Simulation summary

Ba₃MnFeO₅(OH)₂ (P1, triclinic)
functional: r²SCAN+rVV10
net spin moment: 0.00 μB/atom

InBNAs (R3m), on the lattice of InBNP
functional: PET-OMAD-S (machine-learned potential)
min. optical phonon freq. at Γ (imag. as negative): 102.9 cm⁻¹

Na₂PdTe₂ (Cmc2₁, orthorhombic), start: r²SCAN
functional: G0W0@r²SCAN
minimum over k of E_c(k) − E_v(k) in r2SCAN-based G0W0: 1.82 eV
difference between the direct and fundamental band gaps (G0W0 from r2SCAN): 0.52 eV

TcRhGeAs (Pmc2₁, orthorhombic)
functional: DFT (PBEsol)
ρ_calc: 9.68 g/cm3
D(E_F): 0.95 per eV per atom

LiSrAlF₆ (LiSAF)
functional: an estimate of Eu²⁺'s light (r²SCAN+U ΔSCF and a learned potential's force constants)
estimated Stokes shift of the Eu²⁺ emission: 0.15 eV
estimated Eu²⁺ emission bandwidth at 300 K: 154 meV

LiAgIn₂Te₄ (I-4, tetragonal)
functional: DFT (LDA)
shear modulus (VRH average): 13.32 GPa
Young's modulus (Voigt–Reuss–Hill average): 35.75 GPa
ω_max(Γ) of the simulation cell: 345.9 cm⁻¹
mixing energy relative to AgInTe₂ and LiInTe₂ in the I-42d structure: 0.705 meV atom⁻¹
Poisson's ratio (Voigt–Reuss–Hill average): 0.342
longitudinal wave speed c_L in a polycrystal: 3.126 km/s

CaMnO₃ (R-3c, rhombohedral), double counting: following, kelvin: 600
functional: PBEsol+DMFT at 600 K, paramagnetic
DMFT gap in the paramagnetic phase: 1.6 eV
maximum persistent local moment μ_loc (one Cartesian component, paramagnetic DMFT): 2.9 μ_B
largest DMFT instantaneous on-site magnetic moment (z component): 3.12 μ_B
lab value: CaMnO3 (Pnma): optical gap = 1.55 eV (at room temperature, from the onset of optical conductivity)

NaMo₆Se₂S₆ (R-3, rhombohedral)
functional: DFT (r2SCAN)
ρ_calc: 5.40 g/cm3
decomposition energy ΔE_d (compound minus competing phases): 36 meV atom⁻¹
E_coh: 4.66 eV/atom
D(E_F): 0.54 per eV per atom

BaThO₃ (R-3, rhombohedral), temperature: 300
functional: Boltzmann equation in PET-OMat, on a structure that the potential relaxed and DFT didn't
average lattice thermal conductivity at 300 K from the Boltzmann transport equation with a machine-learned potential: 3.79 W/m-K
lattice thermal conductivity along the most conductive direction at 300 K from the Boltzmann transport equation with a machine-learned potential: 4.44 W/m-K
min. principal κ_L (300 K, BTE, MLIP): 2.50 W/m-K
ratio of maximum to minimum directional lattice thermal conductivity at 300 K from the Boltzmann transport equation with a machine learning interatomic potential: 1.78
mean phonon thermal conductivity κ_ph at 300 K for isotopically pure material (Boltzmann transport, machine-learned force field): 3.80 W/m-K
MLIP-BTE average phonon linewidth normalized by frequency at 300 K: 2.9 %

Li₆CdS₄ (P-42m, tetragonal)
functional: r²SCANh
calculated minimum direct band gap: 3.88 eV
ρ_calc: 2.45 g/cm3
decomposition energy ΔE_d (compound minus competing phases): 47 meV atom⁻¹

HgTaS₂ (P6₃/mmc, hexagonal)
functional: DFT (r2SCAN)
heat of formation: -0.89 eV/atom

NaHg2InO4 (P-3m1)
functional: DFT (r2SCAN)
heat of formation: -0.91 eV/atom

UPt (Cmcm, orthorhombic), spin-restricted
functional: DFT (r2SCAN)
ρ_calc: 17.27 g/cm3
E_coh: 6.10 eV/atom
D(E_F): 1.48 per eV per atom

W₃MoO₁₂ (I4mm, tetragonal), at a pressure of 3 GPa
functional: DFT (r2SCAN)
remark: doubtful
hole eff. mass (directional harmonic avg.): 1.611 m_0

Nb₂TaRu₃ (P4/mmm, tetragonal)
functional: DFT (r2SCAN)
mean density of states in a window of roughly ±0.2 eV centred on E_F: 0.950 states/eV per atom
shear modulus (VRH average): 63.38 GPa
Young's modulus (Voigt–Reuss–Hill average): 175.2 GPa
elastic constant C11: 366.0 GPa
elastic constant C12: 185.7 GPa
elastic constant C13: 202.6 GPa

CuFeS₄ (P2₁/c, monoclinic)
functional: DFT (r2SCAN)
ρ_calc: 4.70 g/cm3
decomposition energy ΔE_d (compound minus competing phases): 40 meV atom⁻¹
E_coh: 3.72 eV/atom
D(E_F): 0.32 per eV per atom

Lu₃MnPd₈Sn₄ (Pm-3m, cubic)
functional: DFT (r2SCAN)
maximum local magnetic moment: 4.20 μ_B
μ_0M_s: 0.17 T
absolute spin polarisation at the Fermi level: 2 %
energy by which FM order is favored over the best competing order: 11 meV per magnetic atom

Ag2PdBr6 (P-31c)
functional: DFT (r2SCAN)
ρ_calc: 5.55 g/cm3
E_coh: 2.35 eV/atom

orthorhombic perovskite YScO₃
functional: DFT (r2SCAN)
volume: 12.2 Å3/atom

SnPbTe₂ (P4/mmm, tetragonal)
functional: DFT (PBEsol)
shear modulus (VRH average): 29.27 GPa
Young's modulus (Voigt–Reuss–Hill average): 72.70 GPa
ω_max(Γ) of the simulation cell: 92.03 cm⁻¹
mixing energy relative to PbTe and SnTe in the Fm-3m structure: 7.024 meV atom⁻¹
Poisson's ratio (Voigt–Reuss–Hill average): 0.242
longitudinal wave speed c_L in a polycrystal: 3.381 km/s

LiMg₂CoO₄ (R-3m, rhombohedral)
functional: r²SCAN+U
ρ_calc: 4.04 g/cm3

Cs₂CuAs₂O₇ (Imm2, orthorhombic)
functional: DFT (r2SCAN)
maximum local magnetic moment: 0.67 μ_B
μ_0M_s: 0.00 T

2H-LiNbS2 (P63/mmc)
functional: hybrid DFT (HSE06)
calculated minimum direct band gap: 2.02 eV

Ti₅CuP₂ (C2, monoclinic)
functional: DFT (r2SCAN)
heat of formation: -0.75 eV/atom

AuCu3-type YIn3 (Pm-3m)
functional: r²SCAN, for the best-conducting or the mean polarisation
lowest plasmon energy for the most conductive or the average polarisation: 12.16 eV

HgSbF₃ (R3m, rhombohedral)
functional: rev-vdW-DF2
heat of formation: -1.81 eV/atom

CsHgSiTe₃ (P-1, triclinic)
functional: DFT (PBEsol)
volume: 35.7 Å3/atom

SnNCl (Pmmn, orthorhombic)
functional: hybrid DFT (HSE06)
calculated energy band gap: 2.20 eV

TaWSe₄ (C2/m, monoclinic), +3% (100) biaxial strain
functional: PBE+D3(BJ)
energy relative to the unstrained structure: 22.79 meV atom⁻¹
average in-plane stress (tensile positive): 5.744 GPa

(100) epsilon-Ag₃Sn surface, thickness t = 7.1 Å
functional: DFT (r2SCAN)
remark: doubtful: it includes the strain energy of another functional's geometry
surface formation energy: 0.67 J/m²

FeCoP (P4/nmm, tetragonal)
functional: DFT (r2SCAN)
heat of formation: -0.38 eV/atom

ThMnSi (Pnma, orthorhombic)
functional: DFT (r2SCAN)
heat of formation: -0.56 eV/atom